DFT results

We ran DFT (r2SCAN) on Ca2GaAlO5 in Cmc21 and found that its electron density-of-states effective mass is 0.40 mₑ, its 300 K effective density of conduction-band states NC is 6.3e+18 per cm³, its CB1–CB2 separation is 0.98 eV, its mh* is 3.4 mₑ, its density of states effective mass of holes is 7.2 mₑ and its NV (300 K) is 4.8e+20 per cm³.
We ran PET-OMat-S+D3(BJ) (machine-learned potential) on Mg6S5Te in C2 (remark: without LO-TO splitting) and found that its top zone-centre optical mode is 355 cm⁻¹.
We ran DFT (r2SCAN) on Ti4Ni3Cu in P2 and found that its electronic density of states at the Fermi level N(EF) is 0.83 per eV per atom.
When LiAlB2O5 in C2/c is calculated with DFT (r2SCAN), the root mean square displacement (RMSD) of B along the crystallographic a axis at 298 K is 0.102 Å, the b-axis RMS displacement of B at 298 K is 0.101 Å, the r.m.s. amplitude of thermal vibration of B along the c-axis at T = 298 K is 0.092 Å, the root mean square displacement (RMSD) of O along the crystallographic a axis at 298 K is 0.124 Å, the b-axis RMS displacement of O at 298 K is 0.120 Å and the r.m.s. amplitude of thermal vibration of O along the c-axis at T = 298 K is 0.101 Å.
When KAlGeO4 in P63 is calculated with DFT (r2SCAN), the modulus of the aluminum nuclear quadrupole coupling e²Qq/h is 1.29 MHz, the position of the highest-frequency peak in the aluminum NQR spectrum is 0.387 MHz, the electric field gradient Vzz at Ge is 1.42 ×10²¹ V/m², the asymmetry parameter η of the Ge EFG tensor is 0.00, the modulus of the germanium nuclear quadrupole coupling e²Qq/h is 6.71 MHz and the position of the highest-frequency peak in the germanium NQR spectrum is 1.12 MHz.
We ran DFT (r2SCAN) on CdSnZn2Te4 in I-4 (+1.5% biaxial strain in the (001) plane) and found that its volume per atom is 34.2 Å^3/atom.
We ran DFT (r2SCAN) on TaTiRu4Rh2 in P4/mmm and found that its volume per atom is 14.2 Å^3/atom.
When electrons as charge carriers in Sr2Hf3O8 in C2/m is calculated with HSE06 + spin-orbit coupling, the Seebeck coefficient S at T = 900 K and doping concentration 1e+18 cm⁻³ is -726 uV/K, the Seebeck coefficient S at T = 900 K and doping concentration 1e+19 cm⁻³ is -527 uV/K, the Seebeck coefficient S at T = 900 K and doping concentration 1e+20 cm⁻³ is -331 uV/K and the Seebeck coefficient S at T = 900 K and doping concentration 1e+21 cm⁻³ is -152 uV/K.
We ran DFT (r2SCAN) on Ti2Pd2GaSb in I-42d and found that its pressure derivative of the band gap is 6.6 meV/GPa, its computed dE_g/d ln V is -0.88 eV, its computed rate of change of the minimum vertical gap with the natural logarithm of volume is -0.88 eV and its bulk modulus −V(∂P/∂V) is 134 GPa.
When thortveitite-type indium disilicate (uniaxial strain ∥ [010]: -2.4%) is calculated with DFT (r2SCAN), the volume per atom is 11.9 Å^3/atom. Experimentally, unstrained In2Si2O7 (C2/m) has a volume of 11.89 Å³/atom (300 K, diffraction).
When a N atom occupying an O lattice site in cubic zirconium oxysulfide is calculated with r2SCAN with HSE06 band edges, the trap level Et − Ev (0/−1) is 0.80 eV and the trap depth Ec − Et (0/−1) is 2.74 eV.
We ran DFT (r2SCAN) on LaCu3S3 in R-3 and found that its formation energy per atom is -1.03 eV/atom.